Calculated properties

1. AgPbBr<sub>3</sub> (silver lead bromide) (space group R3c): r2SCAN+rVV10 average volume per atom 31 Å3/atom
2. Sc<sub>2</sub>IrGa intermetallic (space group Fm-3m): r²SCAN average volume per atom 18 Å3/atom
3. ordered CuGa<sub>0.5</sub>Al<sub>0.5</sub>Se<sub>2</sub> (space group I-4): r²SCAN average volume per atom 22 Å3/atom
4. Ta<sub>7</sub>W intermetallic (space group Cmmm): SevenNet-l3i5 (machine-learned potential) average volume per atom 18 Å3/atom
5. Sr<sub>3</sub>Au<sub>8</sub> intermetallic (space group Immm): r²SCAN average volume per atom 24 Å3/atom
6. Cs<sub>2</sub>Y<sub>2</sub>PaS<sub>6</sub> (cesium yttrium protactinium sulfide) (space group C2/m): r2SCAN+rVV10 average volume per atom 31 Å3/atom
7. B19 VPt, +1.5% uniaxial strain parallel to [001]: PBEsol average volume per atom 14 Å3/atom; vs experiment: unstrained VPt (P4/mmm): volume = 14.08 Å³/atom (diffraction)
8. Rh<sub>3</sub>NiPt<sub>3</sub> intermetallic (space group Cmcm): PBEsol average volume per atom 14 Å3/atom
9. ordered Hf<sub>1.5</sub>Zr<sub>0.5</sub>SnC (space group P3m1): MACE-MPA-0 (machine-learned potential) average volume per atom 18 Å3/atom
10. TlAuS<sub>2</sub> (thallium gold sulfide) (space group P4/mbm): r2SCAN+rVV10 average volume per atom 24 Å3/atom
11. K<sub>2</sub>Mg<sub>2</sub>SbBi (space group I-4m2): r²SCAN average volume per atom 33 Å3/atom
12. ordered Zr<sub>0.2</sub>Ti<sub>0.8</sub> (space group I4/m): r²SCAN average volume per atom 18 Å3/atom
13. AuIn<sub>2</sub> intermetallic (space group Fm-3m): BEEF-vdW average volume per atom 26 Å3/atom; vs experiment: volume = 22.91 Å³/atom (diffraction)
14. AgCd<sub>2</sub>GaSe<sub>4</sub> (silver cadmium gallium selenide) (space group Pm): LDA average volume per atom 26 Å3/atom
15. Ba<sub>7</sub>CuAl<sub>17</sub>Se<sub>32</sub> (barium copper aluminum selenide) (space group P1): r²SCAN average volume per atom 29 Å3/atom
16. Pd4Zn8In (space group Pmm2): r²SCAN average volume per atom 15 Å3/atom
17. TaNiSi (tantalum nickel silicide) (space group F-43m), ε<sub>biax</sub> = +2% in the (001) plane: MACE-MPA-0 (machine-learned potential) average volume per atom 15 Å3/atom
18. Sc<sub>3</sub>MgZr<sub>2</sub> intermetallic (space group P4/mmm): r²SCAN average volume per atom 24 Å3/atom
19. LaSc<sub>2</sub>Ni<sub>9</sub> intermetallic (space group R-3m): r²SCAN average volume per atom 14 Å3/atom
20. MgTi<sub>2</sub>Pd<sub>3</sub> intermetallic (space group P4/mmm): LDA average volume per atom 15 Å3/atom
21. Ti<sub>2</sub>TaMoS<sub>8</sub> (titanium tantalum molybdenum sulfide) (space group Pmm2): r2SCAN+rVV10 average volume per atom 19 Å3/atom
22. Hf<sub>2</sub>C (hafnium carbide) (space group P-3m1): SCAN average volume per atom 16 Å3/atom
23. YPt<sub>2</sub>ZnGa<sub>2</sub> intermetallic (space group P-3m1): r²SCAN average volume per atom 18 Å3/atom
24. Zr<sub>2</sub>Pd<sub>3</sub>Au intermetallic (space group P4mm): r²SCAN average volume per atom 18 Å3/atom
25. YWB<sub>4</sub> (yttrium tungsten boride) (space group Pbam): r2SCAN+rVV10 average volume per atom 11 Å3/atom
26. RbKTl2Br2Cl2 (space group P2/m): r2SCAN0 average volume per atom 36 Å3/atom
27. Y3Ni2Ru (space group P4/mmm): r²SCAN average volume per atom 19 Å3/atom
28. La<sub>4</sub>CoZn intermetallic (space group F-43m): r²SCAN average volume per atom 28 Å3/atom
29. LiCaYF6 (space group P3): PET-MAD-S 1.6 (machine-learned potential) average volume per atom 11 Å3/atom
30. NbSi2 (space group Cmcm): PET-OMat-S (machine-learned potential) average volume per atom 15 Å3/atom; vs experiment: NbSi2 (P6222): volume = 14.60 Å³/atom (diffraction)
31. ordered AlAs<sub>0.2</sub>Sb<sub>0.8</sub> (space group R3m), ε<sub>biax</sub> = -1.6% in the (0001) plane: PET-MAD-S 1.6 (machine-learned potential) average volume per atom 28 Å3/atom
32. Nb<sub>3</sub>Ir<sub>3</sub>Ge<sub>2</sub>Si (space group P-62m): PBEsol average volume per atom 15 Å3/atom